Calculated properties

- C10H8CdCl2N2 in C2/c: r2SCAN+rVV10 pressure derivative of the band gap -147 meV/GPa, calculated band gap volume deformation potential 2.09 eV, calculated direct-gap volume deformation potential aV 2.46 eV, B 14.3 GPa
- Ca2CuFeO3S in P4/nmm: r²SCAN pressure derivative of the band gap 45.8 meV/GPa, calculated band gap volume deformation potential -4.95 eV, calculated direct-gap volume deformation potential aV -4.95 eV, fractional change in magnetic moment per fractional change in volume 0.19, B 108 GPa
- HfNa8P4 in Fd-3m: r²SCAN pressure derivative of the band gap 126 meV/GPa, calculated band gap volume deformation potential -3.71 eV, calculated direct-gap volume deformation potential aV -3.71 eV, B 29.4 GPa
- ZnSeO4·H2O in C2/c: r²SCAN pressure derivative of the band gap 42.1 meV/GPa, calculated band gap volume deformation potential -2.09 eV, calculated direct-gap volume deformation potential aV -2.15 eV, B 49.7 GPa
- bulk Janus 2H-molybdenum sulfoselenide: r2SCAN+rVV10 pressure derivative of the band gap -85.9 meV/GPa, calculated band gap volume deformation potential 3.53 eV, calculated direct-gap volume deformation potential aV -0.77 eV, B 41.1 GPa
- Ag3F8Zn2 in C2/m: r²SCAN pressure derivative of the band gap -29.4 meV/GPa, calculated band gap volume deformation potential 0.35 eV, calculated direct-gap volume deformation potential aV 0.39 eV, fractional change in magnetic moment per fractional change in volume 0.03, B 12.0 GPa
- YScW2N6 in C2/c: r²SCAN pressure derivative of the band gap 19.0 meV/GPa, calculated band gap volume deformation potential -2.22 eV, calculated direct-gap volume deformation potential aV -2.15 eV, B 117 GPa
- CrPS3Se in C2/m: r2SCAN+rVV10 pressure derivative of the band gap -16.2 meV/GPa, calculated band gap volume deformation potential 0.40 eV, calculated direct-gap volume deformation potential aV 0.35 eV, fractional change in magnetic moment per fractional change in volume 0.13, B 24.4 GPa
- GaMg2N4Ta in Pmn2_1: r²SCAN pressure derivative of the band gap 28.6 meV/GPa, calculated band gap volume deformation potential -4.22 eV, calculated direct-gap volume deformation potential aV -3.83 eV, B 148 GPa
- Ni(IO3)2·4H2O in P2_1/c: r2SCAN+rVV10 pressure derivative of the band gap -41.6 meV/GPa, calculated band gap volume deformation potential 1.06 eV, calculated direct-gap volume deformation potential aV 1.09 eV, fractional change in magnetic moment per fractional change in volume -0.01, B 25.6 GPa
- C4H8N2O in P2_1/c: r2SCAN+rVV10 pressure derivative of the band gap -93.5 meV/GPa, calculated band gap volume deformation potential 1.39 eV, calculated direct-gap volume deformation potential aV 1.53 eV, B 14.8 GPa
- MgAl2O4 (magnesium aluminium oxide) in R3m: r²SCAN pressure derivative of the band gap 42.2 meV/GPa, calculated band gap volume deformation potential -8.43 eV, calculated direct-gap volume deformation potential aV -8.39 eV, B 200 GPa [expt.: MgAl2O4 (normal spinel, Fd-3m): bulk modulus = 191 GPa (powder)]
- gallosilicate sodalite ClGa3Na4O12Si3: r²SCAN pressure derivative of the band gap 47.9 meV/GPa, calculated band gap volume deformation potential -2.88 eV, calculated direct-gap volume deformation potential aV -2.88 eV, B 60.2 GPa
- Ce2Cl3N in Ibam: r2SCAN+U pressure derivative of the band gap -14.5 meV/GPa, calculated band gap volume deformation potential 0.69 eV, calculated direct-gap volume deformation potential aV 0.65 eV, fractional change in magnetic moment per fractional change in volume 0.04, B 47.7 GPa
- Ba4F6O in P6_3mc: r²SCAN pressure derivative of the band gap 27.4 meV/GPa, calculated band gap volume deformation potential -1.16 eV, calculated direct-gap volume deformation potential aV -1.23 eV, B 42.1 GPa
- ZnCoP2O7 in P-1: r2SCAN+U pressure derivative of the band gap 16.2 meV/GPa, calculated band gap volume deformation potential -1.09 eV, calculated direct-gap volume deformation potential aV -0.54 eV, fractional change in magnetic moment per fractional change in volume -0.01, B 66.9 GPa
- C7H12O10SZn in Cc: r2SCAN+rVV10 pressure derivative of the band gap -47.6 meV/GPa, calculated band gap volume deformation potential 1.38 eV, calculated direct-gap volume deformation potential aV 1.38 eV, B 29.0 GPa
- CdC2O4 in P21/c: r²SCAN pressure derivative of the band gap -25.4 meV/GPa, calculated band gap volume deformation potential 1.06 eV, calculated direct-gap volume deformation potential aV 0.92 eV, B 41.7 GPa
- Sb2Se3 (diantimony triselenide) in C2/m: r2SCAN+rVV10 pressure derivative of the band gap -82.6 meV/GPa, calculated band gap volume deformation potential 2.16 eV, calculated direct-gap volume deformation potential aV 1.66 eV, B 26.1 GPa [expt.: Sb2Se3 (Pnma): pressure slope of the gap = -140 meV/GPa, bulk modulus = 32.7 GPa (powder, pressure-volume equation of state)]
- O8ScTe2V in P2_1/c: r2SCAN+rVV10 pressure derivative of the band gap -73.5 meV/GPa, calculated band gap volume deformation potential 3.45 eV, calculated direct-gap volume deformation potential aV 3.56 eV, B 46.9 GPa
- CoMn4O8 in R-3m: r2SCAN+U pressure derivative of the band gap -64.8 meV/GPa, calculated band gap volume deformation potential 6.57 eV, fractional change in magnetic moment per fractional change in volume 0.26, B 101 GPa
- Cd3Mg2S4Te in I-4m2: r2SCAN+rVV10 pressure derivative of the band gap 56.4 meV/GPa, calculated band gap volume deformation potential -3.17 eV, calculated direct-gap volume deformation potential aV -2.94 eV, B 56.3 GPa
- C12H10Li2O6 in C2/c: r2SCAN+rVV10 pressure derivative of the band gap -66.2 meV/GPa, calculated band gap volume deformation potential 1.55 eV, calculated direct-gap volume deformation potential aV 1.55 eV, B 23.4 GPa
- HoNbO6Sr2 in P2_1/c: r²SCAN (remark: 4f levels left out) pressure derivative of the band gap 15.2 meV/GPa, calculated band gap volume deformation potential -2.29 eV, calculated direct-gap volume deformation potential aV -2.85 eV, B 151 GPa
- TiOBr in Pmmn: r2SCAN+U+rVV10 pressure derivative of the band gap -12.4 meV/GPa, calculated band gap volume deformation potential 0.38 eV, calculated direct-gap volume deformation potential aV 0.23 eV, fractional change in magnetic moment per fractional change in volume 0.08, B 31.0 GPa [expt.: bulk modulus = 33.7 GPa (orthorhombic layered oxyhalide, ambient-pressure phase, 300 K, synchrotron x-ray powder diffraction)]
- Y2AlF9 in P-3m1: r²SCAN pressure derivative of the band gap 32.0 meV/GPa, calculated band gap volume deformation potential -2.91 eV, calculated direct-gap volume deformation potential aV -3.69 eV, B 91.0 GPa
- C13H13AgN4O3S in P-1: r2SCAN+rVV10 pressure derivative of the band gap -128 meV/GPa, calculated band gap volume deformation potential 1.98 eV, calculated direct-gap volume deformation potential aV 1.83 eV, B 15.5 GPa
- Mg2N6Ta2Ti in C2/m: r²SCAN pressure derivative of the band gap -8.5 meV/GPa, calculated band gap volume deformation potential 1.51 eV, calculated direct-gap volume deformation potential aV 0.74 eV, B 178 GPa
- Cs2KTbCl6 in Fm-3m: r2SCAN+rVV10 (remark: 4f levels left out) pressure derivative of the band gap -2.7 meV/GPa, calculated band gap volume deformation potential 0.06 eV, calculated direct-gap volume deformation potential aV 0.06 eV, B 21.1 GPa
- BaN2Zr in P4/nmm: r²SCAN pressure derivative of the band gap -12.6 meV/GPa, calculated band gap volume deformation potential 1.33 eV, calculated direct-gap volume deformation potential aV 1.32 eV, B 106 GPa
- Ti(HPO4)2·H2O in P2_1/c: r2SCAN+rVV10 pressure derivative of the band gap 0.6 meV/GPa, calculated band gap volume deformation potential -0.02 eV, calculated direct-gap volume deformation potential aV -0.08 eV, B 31.0 GPa
- AgAuSe in Cmcm: r²SCAN pressure derivative of the band gap 25.8 meV/GPa, calculated band gap volume deformation potential -0.81 eV, calculated direct-gap volume deformation potential aV -0.73 eV, B 31.5 GPa